Simulation summary

At the HSE06 level, the magnesium nickel iron oxide MgNiFe₄O₈ (space group R3m) shows a theoretical electronic band gap of 2.72 eV. Experiment gives MgNiFe4O8 (alloy, Fd-3m) a band gap of 1.85 eV (nanostructure, diffuse reflectance).
At the r²SCAN level, AlPdAu6 (space group I4/mmm) (on the lattice of MgPdAu6) shows a theoretical electronic band gap of 0.00 eV.
According to HSE06, LaTeCl (space group P4/nmm) has a theoretical electronic band gap of 1.20 eV.
According to HSE06, BaCaAg2Zn2 (space group P-3m1) has a theoretical electronic band gap of 0.00 eV.
According to HSEsol, CrAs2Se6 (space group R3) (+0.8% biaxial strain in the (0001) plane) has a theoretical electronic band gap of 0.00 eV.
At the HSE06 level, the mercury vanadium telluride HgV₂Te₄ (space group C2/m) shows a theoretical electronic band gap of 0.00 eV.
At the LDA (VWN) level, the zinc indium tin phosphide ZnIn₂SnP₄ (space group I4̄2m) shows a theoretical electronic band gap of 0.47 eV.
At the HSE06 level, C₂₀H₁₆Cl₂N₂O₄Zn₂ (space group P1̄) shows a theoretical electronic band gap of 4.46 eV.
According to HSE06, NiFeTa4O12 (space group Cmmm) has a theoretical electronic band gap of 2.52 eV.
At the DD-r2SCANH with spin-orbit coupling level, the magnesium zinc oxide MgZn₃O₄ (space group Cm) shows a theoretical electronic band gap of 4.24 eV. As measured, MgZn3O4 (alloy, P63mc) has a band gap of 3.83 eV (film, optical absorption).
According to LDA, the nickel tungsten phosphide NiWP₂ (space group P6₃/mmc) has a theoretical electronic band gap of 0.00 eV.
At the HSE06 level, CuAl₂Si₂O₇F₂ (space group Pnma) shows a theoretical electronic band gap of 4.65 eV.
According to HSE06, Cs₂ReCl₄F₂ (space group C2/m) has a theoretical electronic band gap of 3.00 eV.
According to r2SCAN+U, AlRuVO5 (space group P21/c) has a theoretical electronic band gap of 0.16 eV.
At the M06-SX level, PbGe₂Se₃ (space group P2₁/m) (in the unit cell of PbSn₂Se₃) shows a theoretical electronic band gap of 0.66 eV.
At the LDA level, K₄SeTe (space group R3̄m) shows a theoretical electronic band gap of 1.99 eV.
At the r²SCAN level, the palladium boride Pd₅B (space group Cm) shows a theoretical electronic band gap of 0.00 eV.
According to HSE06, AgInSn intermetallic (space group Pmc2₁) has a theoretical electronic band gap of 0.00 eV.
According to HSE06, TlSe-type InGaTe₂ has a theoretical electronic band gap of 0.00 eV.
At the r²SCAN level, LaPd₉In₂ intermetallic (space group P4/mmm) shows a theoretical electronic band gap of 0.00 eV.
At the HSE06 level, HfSiCSn (space group P3m1) shows a theoretical electronic band gap of 0.00 eV.
According to r²SCAN, Ba3CaAl8 (space group Pmma) has a theoretical electronic band gap of 0.00 eV.
At the HSE12s level, the (100) surface of InAl2NP2 (space group Imm2) (9.4 Å film) shows a theoretical electronic band gap of 2.10 eV.
According to r2SCAN+D3(BJ)+SOC, the titanium ruthenium germanide TiRuGe (space group P6₃/mmc) has a theoretical electronic band gap of 0.00 eV.